lithium dysprosium tetraphosphate (LiDyP4O12) in C2/c, temperature: 300 K | DFT (r2SCAN) | phonon frequency at 50% of cumulative κ_lat (grain size 100 nm): 63 cm-1 | phonon frequency at 90% of cumulative κ_lat (grain size 100 nm): 331 cm-1
barium fluosilicate (BaSiF6) in Fm-3m, (001) biaxial strain, ε = +1.5% | DFT (PBEsol) | frequency of the lowest Γ-point optical mode (negative values denote imaginary frequencies): 26.07 cm-1 | average high-frequency dielectric constant: 1.808 | zero-frequency electronic refractive index (directional average): 1.345 | n_e − n_o: 0.003
MgGaAl in Pnma | DFT (r2SCAN) | stiffness matrix element C11: 119 GPa | stiffness matrix element C12: 34.0 GPa | stiffness matrix element C13: 35.9 GPa | stiffness matrix element C22: 119 GPa | stiffness matrix element C23: 53.5 GPa | stiffness matrix element C33: 124 GPa
Ti6RuTeSe in P-62m | r2SCAN+SOC | formation enthalpy: -0.60 eV per atom
Sr5RhAu2 in C2/c | DFT (r2SCAN) | 4d-projected electron count per Rh site in the occupied bands: 9.2 | centre of gravity of the occupied Rh 4d states with respect to the Fermi energy: -1.57 eV | 5d-projected electron count per Au site in the occupied bands: 9.9 | centre of gravity of the occupied Au 5d states with respect to the Fermi energy: -4.62 eV
K2TlCuF6 in Fm-3m | DFT (r2SCAN) | atomic volume: 16.2 A^3/atom
Y2MgCo5B2 in P4/mbm | DFT (r2SCAN) | magnetization M: 0.03 μB/atom
Ba2AuCuP2 in P-6m2 | DFT (r2SCAN) (remark: doubtful) | bulk resistivity at room temperature: 83.1 uOhm cm
CsBiNb2O7 in Pmc21, temperature: 300 K | DFT (r2SCAN) | lattice thermal conductivity κ_L in the a direction: 1.0 W/m-K | lattice contribution to the b-axis thermal conductivity: 2.3 W/m-K | lattice thermal conductivity along [001]: 2.3 W/m-K
Rb2AuI in R-3m | r2SCAN+rVV10 | average net Bader charge per Rb atom: 0.80 e | average net Bader charge per Au atom: -0.80 e | average net Bader charge per I atom: -0.81 e
C10H6B2F4N4 in C2/m | GW (G0W0 from r2SCAN) | calculated E_g^dir: 6.765 eV
K2WF7 in C2/c | r2SCAN+U | 3p-projected electron count per K site in the occupied bands: 6.0 | occupied K 3p band center relative to the valence band maximum: -12.35 eV | 5d-projected electron count per W site in the occupied bands: 2.9 | occupied W 5d band center relative to the valence band maximum: -5.65 eV | 2p-projected electron count per F site in the occupied bands: 5.6 | occupied F 2p band center relative to the valence band maximum: -4.73 eV
TaV2B4 in Immm | DFT (r2SCAN) | formation enthalpy: -0.85 eV per atom
hexagonal rhenium diboride in P63/mmc | HSE06+D3 | elastic constant C33: 1173 GPa | elastic constant C44: 311 GPa | elastic constant C66: 276 GPa [experimental value: C33 = 1023 GPa (hexagonal ReB2 type, 295 K, resonant ultrasound spectroscopy), C44 = 269 GPa (hexagonal ReB2 type, 295 K, resonant ultrasound spectroscopy), C66 = 241 GPa (hexagonal ReB2 type, 295 K, resonant ultrasound spectroscopy)]
CuMg30ZnO32 in P4/mmm | r2SCAN shifted to the HSE06 gap | static index of refraction (electronic only): 1.65 | high-frequency relative permittivity: 2.73 | refractive index n (λ = 589 nm): 1.67 | birefringence in the long-wavelength limit: 0.015 | optical anisotropy Δn (589 nm): 0.018 | V_d: 74
Dy3NiAlS7 in P63 | DFT (r2SCAN) | CBM effective mass: 6.00 m_0
LaMoNAs in P4/nmm | DFT (r2SCAN) | calculated band gap: 0.00 eV
Cs3TlFe2Cl8 in C2 | r2SCAN+U+rVV10 | calculated direct band gap: 3.08 eV | calculated fundamental gap including spin–orbit effects: 3.01 eV
CaIr2GaP in P4/nmm | DFT (r2SCAN) | interband ε_2 at 0.5 eV: 60 | interband ε_2 at 0.75 eV: 36 | interband ε_2 at 1 eV: 28 | interband ε_2 at 1.25 eV: 20 | interband ε_2 at 1.5 eV: 17 | interband ε_2 at 2 eV: 14
Ta4AlSiC2 in P-6m2 | DFT (r2SCAN) | avg. Bader vol. (Ta): 13.9 Å^3 | avg. Bader vol. (Al): 16.7 Å^3 | avg. Bader vol. (Si): 17.4 Å^3 | avg. Bader vol. (C): 11.0 Å^3
AgP3O8 in C2/m, n-type carriers | HSE06 with spin–orbit coupling | Seebeck coefficient S at T = 300 K and doping concentration 1e+18 cm⁻³: -418 uV/K | Seebeck coefficient S at T = 300 K and doping concentration 1e+19 cm⁻³: -226 uV/K | Seebeck coefficient S at T = 300 K and doping concentration 1e+20 cm⁻³: -75 uV/K
HgSnS in P3m1, electrons | r2SCAN with spin–orbit coupling (remark: The undoped crystal's own electrons and holes change the coefficient by 10 μV/K or more up to 10¹⁹ per cm³ at 600 K and up to 10¹⁹ at 900 K, and the second set's often at heavier doping and lower temperature too. Those values hang on the gap, and on giving electrons and holes the same relaxation time. r2SCAN usually makes a gap too narrow. HSE06 gives these bands a gap of 0.62 eV) | Seebeck coefficient S at T = 300 K and doping concentration 1e+18 cm⁻³: -468 uV/K | Seebeck coefficient S at T = 300 K and doping concentration 1e+19 cm⁻³: -273 uV/K | Seebeck coefficient S at T = 300 K and doping concentration 1e+20 cm⁻³: -107 uV/K | Seebeck coefficient S at T = 300 K and doping concentration 1e+21 cm⁻³: -36 uV/K
Sr2ThSe4 in P21/c | DFT (r2SCAN) | atomic volume: 30.5 A^3/atom
Ca3Ir4Al7 in C2/m | DFT (r2SCAN) | stiffness matrix element C46: 1.6 GPa